DFT results

monoclinic Ag2PbSiS2Se2 (space group C2) by PBEsol (remark: doubtful) -> average high-frequency dielectric constant 10.35, directionally averaged long-wavelength refractive index 3.218
trigonal LaBiSnO6 (space group P-31c) by r2SCAN -> 2p-projected electron count per O site in the occupied bands 4.9, occupied O 2p band centre relative to the VBM -1.54 eV
tetragonal Ti5NbSb2 (space group P-4m2) by r2SCAN -> 3d-projected electron count per Ti site in the occupied bands 3.0, DOS-weighted average of E − EF over occupied Ti 3d states -1.42 eV, 4d-projected electron count per Nb site in the occupied bands 4.6, DOS-weighted average of E − EF over occupied Nb 4d states -1.75 eV, 5s-projected electron count per Sb site in the occupied bands 1.5, DOS-weighted average of E − EF over occupied Sb 5s states -10.66 eV
Sr3WO6 (space group R-3), C on O's site, site 18f at 0.03 0.18 0.41, in the growth that favours it most by r²SCAN with HSE06 band edges (remark: further charges may be stable) -> formation energy E_f of the defect with charge +4 for a Fermi level at the top of the valence band -4.11 eV, formation energy E_f of the defect with charge +3 for a Fermi level at the top of the valence band -3.46 eV, formation energy E_f of the defect with charge +2 for a Fermi level at the top of the valence band -1.60 eV, formation energy E_f of the defect with charge +1 for a Fermi level at the top of the valence band 0.94 eV, formation energy E_f of the defect with charge 0 for a Fermi level at the top of the valence band 4.27 eV, formation energy E_f of the defect with charge -1 for a Fermi level at the top of the valence band 7.60 eV
triclinic AgSn4(PO4)6 (space group P-1) by r2SCAN -> per-axis rms displacement of Ag atoms from equilibrium at 0 K 0.043 angstrom, per-axis rms displacement of Sn atoms from equilibrium at 0 K 0.032 angstrom, per-axis rms displacement of P atoms from equilibrium at 0 K 0.040 angstrom, per-axis rms displacement of O atoms from equilibrium at 0 K 0.061 angstrom
amorphous Si62Al20B12P6 oxide by r²SCAN+rVV10 (remark: a learned potential made the glass) -> cv (harmonic, 100 K) 0.270 J/(g K), cv (harmonic, 150 K) 0.423 J/(g K), cv (harmonic, 200 K) 0.553 J/(g K), cv (harmonic, 250 K) 0.663 J/(g K), cv (harmonic, 300 K) 0.756 J/(g K), cv (harmonic, 400 K) 0.898 J/(g K)
monoclinic NaCa2MnCl8 (space group P2/m) by r²SCAN+U+rVV10 -> dNN(Mn–Cl) 2.32 angstrom, dNN(Ca–Cl) 2.68 angstrom, dNN(Na–Cl) 2.70 angstrom
tetragonal LaCuAuSn2 (space group P4/nmm) by r2SCAN -> imaginary part of the dielectric constant due to interband transitions at 0.5 eV 79, imaginary part of the dielectric constant due to interband transitions at 0.75 eV 39, imaginary part of the dielectric constant due to interband transitions at 1 eV 25, imaginary part of the dielectric constant due to interband transitions at 1.25 eV 22, imaginary part of the dielectric constant due to interband transitions at 1.5 eV 21, imaginary part of the dielectric constant due to interband transitions at 2 eV 22
rhombohedral Ag2PbSnBr6 (space group R-3) by r²SCAN+rVV10 shifted to the HSE06 gap -> zero-frequency electronic refractive index 2.30, high-frequency dielectric constant ε∞ 5.27, refractive index at 589 nm 2.48, long-wavelength birefringence 0.042, birefringence at 589 nm 0.049, Vd 7.8
Ra3Co2H12 (space group P-3m1) by r2SCAN -> ΔHf -0.4 eV atom⁻¹
orthorhombic Cu3InO6 (space group Cmmm) by r2SCAN -> electron effective mass me* along the c direction 1.1 m0, effective mass of electrons along the crystallographic b axis 4.3 m0, electron effective mass along the a axis 6.2 m0
Ti6N5 (space group C2/m) by r2SCAN -> avg. Bader charge (Ti) 1.57 e, avg. Bader charge (N) -1.88 e
In2AsP (space group P-4m2) by derived from AMSET without the carriers' screening of phonons (r²SCAN's bands fitted to HSE06's, with spin-orbit coupling), and from the phonons' Boltzmann equation (r²SCAN+rVV10) -> ZT_max (n-type, T = 600 K, κph scaled from 300 K) 0.040
rhombohedral Ag8ZnGa6 (space group R-3) by r2SCAN -> Ga quadrupolar coupling constant CQ (absolute value) 26.1 MHz, highest Ga NQR frequency 13.8 MHz
orthorhombic bismuth telluride (space group Pnma) by r²SCAN+rVV10 -> dNN(Bi–Te) 2.92 angstrom
shandite Ni3Sn2S2 by r2SCAN -> calculated bandgap energy 0.0 eV; vs expt.: band gap 0 eV (metallic, no gap)